Computed values

formula, symmetry, system, functional, remark, result, experimental value
Al₅CuTe₈, C2, -, r2SCAN and r2SCAN+rVV10, -, largest component of the Pockels tensor 3.33 pm/V; maximum electro-optic figure of merit n³r 71.9 pm/V; maximum n³r/ε with ε along the applied field 7.31 pm/V, -
PbHfO3/PbSnO3 on BaSnO3(001), -, -, a dielectric-dependent hybrid + SOC, -, band offset VBM(PbHfO₃) − VBM(PbSnO₃) 0.290 eV; theoretical band gap E_g of PbHfO₃ 3.327 eV; theoretical band gap E_g of PbSnO₃ 2.989 eV, -
spinel Sn₃N₄, -, -, DFT-HSE06, -, net magnetization 0.0 Bohr magnetons per atom, -
tetragonal TiPbO₃, P4mm, -, DFT-r2SCAN, -, average linear TEC at T = 1000 K 6.6 ppm/K; average linear TEC at T = 1300 K 6.6 ppm/K, -
Ni5ZnSe, P4/mmm, -, DFT-r2SCAN, -, B_0 173 GPa, -
GaInAg₂Te₄, I4̄2m, -, r2SCAN + SOC, "The undoped crystal's own electrons and holes change the coefficient by 10 μV/K or more up to 10¹⁸ per cm³ at 300 K, up to 10¹⁹ at 600 K and up to 10²⁰ at 900 K, and the second set's often at heavier doping and lower temperature too. Those values, of which some even have their sign reversed, hang on the gap, and on giving electrons and holes the same relaxation time. r2SCAN usually makes a gap too narrow. HSE06 gives these bands a gap of 0.43 eV", intrinsic thermopower at 300 K with a scattering rate proportional to the density of states -101 μV/K; intrinsic thermopower at 600 K with a scattering rate proportional to the density of states -59 μV/K; intrinsic thermopower at 900 K with a scattering rate proportional to the density of states -48 μV/K, -
CoHf₄P, P4/mcc, -, PET-OMat-S (machine-learned potential), -, enthalpy of formation -0.6 eV/atom, -
Gd0.25Y0.75NbO4, C2/c, random alloy, DFT-r2SCAN, -, alloy mixing energy E_mix 0.5 meV atom⁻¹; mixing enthalpy interaction parameter 0.017 eV per shared site; volumetric mass density 5.86 g/cc; volume in excess of the Vegard's law prediction 0.0 %, -
L12 Pt₃Mn, Pm3̄m, -, DFT-r2SCAN, -, zero-point volume expansion 0.31 % of volume; mean atomic volume V_at (T = 300 K) 15.08 Å³/atom; density ρ at T = 300 K 17.63 g/cc; static-lattice bulk modulus 226 GPa; bulk modulus at 0 K 223 GPa; bulk modulus at 300 K 216 GPa, volume = 14.80 Å³/atom (diffraction)
PtPd₅Mg₆, Cmmm, -, DFT-r2SCAN, -, hyperbolic bandwidth 0.00 eV; average interband ε₂ between 800 and 2500 nm 20, -
(211) Au₃Ge₂Si₃P₆ surface, I4̄3m, -, DFT-r2SCAN, perhaps lowered by a distortion, surface energy σ 0.9 J/m2, -
wurtzite ZnO, P6₃mc, -, "HSE06, on the structure from B3LYP", -, HSE06 electronic dielectric constant 3.77, electronic permittivity = 3.72 (2H)
C₄H₈K₂N₄NiO₁₀, P2₁/c, -, r2SCAN+U+rVV10, -, energy above the convex hull 329 meV atom⁻¹; volumetric mass density 2.42 g/cc, -
SnSe₃, P2₁/m, holes, r2SCAN + SOC, "The undoped crystal's own electrons and holes change the coefficient by 10 μV/K or more up to 10²⁰ per cm³ at 300 K, up to 10²⁰ at 600 K and up to 10²¹ at 900 K, and the second set's often at heavier doping and lower temperature too. Those values hang on the overlap, and on giving electrons and holes the same relaxation time. r2SCAN can close a real gap. HSE06 gives these bands no gap", thermoelectric power at 300 K and a carrier density of 1e+18 cm⁻³ 13 μV/K; thermoelectric power at 300 K and a carrier density of 1e+19 cm⁻³ 13 μV/K; thermoelectric power at 300 K and a carrier density of 1e+20 cm⁻³ 16 μV/K; thermoelectric power at 300 K and a carrier density of 1e+21 cm⁻³ 17 μV/K, -
InCuF₆, R3̄, -, DFT-r2SCAN, without LO-TO splitting, ω_max(Γ) 587 cm^-1, -
RuNiCo, P3m1, -, DFT-r2SCAN, -, theoretical E_gap 0.0 eV, -
WCd₃N₄, I4̄2m, -, MACE-MPA-0 (machine-learned potential), -, cell volume per atom 16 Å³/atom, -
ordered Li₂Se₀.₅S₀.₅, I4₁/amd, -, DFT-r2SCAN, -, "effective mass of holes in the a–b plane 1.2 m_0; c-axis hole mass m_h,c 1.1 m_0", -
ZrCaN₂, R3̄m, -, DFT-r2SCAN, -, per-axis rms displacement of Ca atoms from equilibrium at 298 K 0.065 Å; per-axis rms displacement of Zr atoms from equilibrium at 298 K 0.060 Å; per-axis rms displacement of N atoms from equilibrium at 298 K 0.066 Å, -
BaAl₂O₇B₂, R32, -, DFT-r2SCAN, -, maximum longitudinal piezoelectric coefficient e_33* 0.29 C m⁻²; longitudinal piezoelectric d constant maximised over direction 2.7 pC/N; largest shear piezoelectric strain coefficient 12.3 pC/N; hydrostatic charge coefficient d_h (absolute value) 0.0 pC/N; maximum g_33 over all directions 47.2 mV m/N; largest squared electromechanical coupling coefficient for thickness vibration 0.8 %, -
KFe2PdI8, P-1, -, r2SCAN+U+rVV10, -, principal EFG component V_zz at the K site -1.33 ×10²¹ V/m²; quadrupole asymmetry parameter for potassium 0.29; unsigned quadrupole coupling constant (QCC) of K 1.94 MHz; position of the highest-frequency peak in the potassium NQR spectrum 0.984 MHz; principal EFG component V_zz at the Fe site 16.7 ×10²¹ V/m²; quadrupole asymmetry parameter for iron 0.15, -
Cu, Fm3̄m, "ε_[110] = -1%, uniaxial", DFT-PBEsol, -, bulk resistivity at room temperature 2 μΩ cm, "unstrained Cu (fcc, Fm-3m): resistivity = 1.69 μΩ cm (298 K)"
CuC₂N₈·H₂O, C2/c, -, DFT-r2SCAN, -, energy above the convex hull 340 meV atom⁻¹; energy of cohesion 4.54 eV/atom; volumetric mass density 2.49 g/cc, -
TiSnP₂O₈, P2₁/m, temperature: 600 K, DFT-r2SCAN, -, cutoff frequency for 50% of the phonon heat transport in 100 nm grains 76 cm^-1; cutoff frequency for 90% of the phonon heat transport in 100 nm grains 423 cm^-1, -
Na2WO4, P63/mmc, -, r2SCANh, -, enthalpy of formation -2.3 eV/atom, Na2WO4 (Fd-3m): formation enthalpy = -2.29 eV/atom (298 K)
WICl₃, C2/c, -, r2SCAN+U+rVV10, -, energy offset ΔE to the next same-spin valence band 0.13 eV, -
Ba3PtO6, C2/m, -, DFT-r2SCAN, elastically unstable, stiffness matrix element C46 -13.4 GPa, -
(112) Zn₂Mg₆Ca surface, P4/mmm, -, DFT-r2SCAN, -, N₂ adsorption energy ΔE_ads in the molecular state from r2SCAN -0.25 eV, -
In₃MgAsSe₄, R3m, -, r2SCAN+rVV10, -, volumetric mass density 4.64 g/cc; formation energy with respect to competing phases 40 meV atom⁻¹; energy of cohesion 3.38 eV/atom, -
AlGa₅, I4/mcm, -, DFT-r2SCAN, -, distance between nearest gallium atoms 2.63 Å; first-neighbor distance r(Ga–Al) 2.73 Å, -
(110) WLuBa₂O₆ surface, Fm3̄m, thickness t = 5.9 Å, DFT-HSE06, doubtful: it includes the strain energy of another functional's geometry, surface energy σ 1.1 J/m2, -
211 MAX phase AlTi₂C, -, -, MS2, -, net magnetization 0.0 Bohr magnetons per atom, -